crystal  space group  case  method  remark  result  experiment
3C-carborundum  -  ε_biax = +1% in the (111) plane  WC  -  E_strained − E_unstrained 3.653 meV per atom; average in-plane stress (tensile positive) 5.700 GPa  -
Nb7Rh  R-3m  -  DFT (r2SCAN)  -  K_0 190 GPa  -
gallium mononitride  -  -  the Wannier-Mott model (on r2SCAN's masses and permittivity)  by the Wannier-Mott model  computed exciton binding energy E_b accounted for in the optical band gap 0.06 eV  -
ZrMnO4  No. 14  pressurized to 6 GPa  DFT (r2SCAN)  -  largest on-site spin moment 2.766 Bohr magnetons  -
amorphous Si39Se50Te11  -  -  r2SCAN+rVV10  a learned potential made the glass  material density 3.43 g/cm^3  -
WMo2Ga8  C2/m  -  DFT (r2SCAN)  -  real part of the relative permittivity at 633 nm 24; ε″(633 nm) 19  -
Si2S  No. 63  -  HSE06+D3  -  computed bandgap 0.59 eV  -
(H3O)Br·H2O  P21/c  -  r2SCAN+rVV10  -  mean Bader atomic volume of oxygen 18.3 Å³; mean Bader atomic volume of hydrogen 1.9 Å³; mean Bader atomic volume of bromine 38.6 Å³  -
Zr4Fe  I4/m  -  r2SCAN + spin-orbit coupling  -  Zr orbital moment for magnetization along the c axis -0.005 Bohr magnetons  -
lonsdaleite (carbon)  No. 194  -  hybrid DFT (HSE06)  -  computed bandgap 4.35 eV  C (diamond, Fd-3m): band gap = 5.5 eV
La2YAl2  No. 71  -  DFT (r2SCAN)  -  lightness (L*) 80; a* value 1; b* 1; chroma C* 1  -
hafnon (hafnium(IV) silicate)  -  ε_[001] = +1.5%, uniaxial  HSE06+BSE  -  lowest direct exciton binding energy 1.003 eV; spectral position of the lowest-energy bright exciton 6.606 eV; real part of the complex refractive index at 589 nm with excitonic effects 2.017  -
Ia-3 Mg3P2(110) on F-43m ZnTe(110)  -  -  r2SCAN+rVV10  -  ideal work of separation (W_sep) 1.23 J/m2; shortest interatomic distance across the interface 2.33 angstrom; dipole potential step across the interface -0.63 eV  -
I41/amd WB(001) on R-3m Bi2Te3(0001)  -  -  r2SCAN+rVV10  this method failed a lab check: work of separation  ideal work of separation (W_sep) 0.82 J/m2  -
IrGe2  Cmce  -  DFT (r2SCAN)  -  N(E_F) with SOC 0.34 per eV per atom  -
MgZnTe2  I-42d  Te on Zn's site  r2SCAN+rVV10 with HSE06 band edges  -  zero-phonon line for hole capture in charge state -1 1.64 eV; E_rel (h⁺ capture at q = -1) 0.83 eV; average phonon energy for hole capture in charge state -1 11 meV; lower bound on the HR factor for hole capture at charge -1 74.1; classical barrier ΔE_b for non-radiative hole capture in the -1 charge state 0.20 eV; emission maximum assuming radiative hole capture by a center of charge -1 0.81 eV  -
Rb3AmV2O8  No. 164  -  DFT (r2SCAN)  -  magnetization M 0.43 μ_B/atom  -
Tl3YPu2Se6  No. 12  -  r2SCAN+rVV10  -  energy above the ground-state hull 0.0 meV per atom; cohesive energy per atom 4.38 eV per atom; D_calc 7.82 g/cm^3; formation energy E_f calculated with spin–orbit coupling (SOC) -1.416 eV per atom  -
CaZr2Zn3  No. 123  -  DFT (r2SCAN)  -  reflection dip wavelength λ_dip 390 nm; dip reflectance 45 %  -
c-diindium trioxide  -  gallium dopant on an indium site paired with a fluorine interstitial (Ga(In)–F(i))  hybrid DFT (HSE06)  Ga_In–F_i can rearrange into a lower defect; F_i can rearrange into a lower defect  binding energy E_b (Fermi energy at mid-gap, isolated defects minus complex) 0.16 eV; binding energy E_b (Fermi energy at the conduction band edge, isolated defects minus complex) 0.16 eV; binding energy E_b (neutral pair from neutral constituents, isolated defects minus complex) 0.37 eV  -
YMgPdGa  No. 216  -  DFT (r2SCAN)  -  number of electrons in occupied 4d states per Y atom 2.4; mean energy of the filled yttrium 4d states measured from the Fermi level -2.18 eV; number of electrons in occupied 4d states per Pd atom 9.4; mean energy of the filled palladium 4d states measured from the Fermi level -2.95 eV; number of electrons in occupied 4s states per Ga atom 1.3; mean energy of the filled gallium 4s states measured from the Fermi level -6.23 eV  -
Mn2Pd3AgAu5  No. 8  -  DFT (r2SCAN)  -  mean atomic volume 16.3 Å³/atom  -
disilver chromate  No. 62  -  DFT (r2SCAN)  -  modulus of rigidity (G) 10.8 GPa; Young's modulus E 30.7 GPa; ν 0.42; D_calc 5.74 g/cm^3; bulk modulus B 64.7 GPa; universal anisotropy index (5G_V/G_R + K_V/K_R − 6) 1.8  density = 5.52 g/cm³, bulk modulus = 52 GPa (powder, 295 K, X-ray diffraction in a diamond-anvil cell to 3.5 GPa)
amorphous Nb73Bi27 oxide  -  -  r2SCAN+rVV10  a learned potential made the glass  material density 5.39 g/cm^3  -
xenotime terbium(III) phosphate  -  fluorine dopant on an oxygen site (F(O)), optimal growth conditions for forming the defect  r2SCAN with HSE06 band edges  -  formation energy (E_F = E_g/2) 1.50 eV  -
NbO2(100) covered by WN(10-10)  -  -  r2SCAN+rVV10  -  shortest interatomic distance across the interface 2.05 angstrom; dipole potential step across the interface 1.46 eV  -
LuAlCO  No. 166  -  DFT (PBEsol)  -  E_form -1.71 eV per atom  -
CaTaNO2  No. 74  -  DFT (r2SCAN)  -  computed smallest valence-to-conduction band gap at the same k-point 0.922 eV  CaTaNO2 (alloy, Pnma): band gap = 2.44 eV
P42/nmc HfO2(100) on F-43m ScNiSb(110)  -  -  r2SCAN+rVV10 with HSE06 band edges  -  VBO (HfO2 relative to ScNiSb) -4.95 eV; CBO (HfO2 relative to ScNiSb) 0.997 eV  -
EuC2  I4/mmm  -  DFT (r2SCAN)  -  electronic density of states at the Fermi level N(E_F) 0.82 per eV per atom  -
ordered ZnSe0.25S0.5Te0.25  No. 8  -  DFT (r2SCAN)  -  lowest Γ-point phonon frequency excluding acoustic modes (imaginary reported as negative) 52.69 cm^-1  -
La2AuAl7  No. 99  -  DFT (r2SCAN)  -  orbital-resolved DOS at E_F for La 5d (eV⁻¹ per La atom) 0.35; orbital-resolved DOS at E_F for La 4f (eV⁻¹ per La atom) 0.086; orbital-resolved DOS at E_F for Au 5d (eV⁻¹ per Au atom) 0.032; orbital-resolved DOS at E_F for Al 3p (eV⁻¹ per Al atom) 0.16  -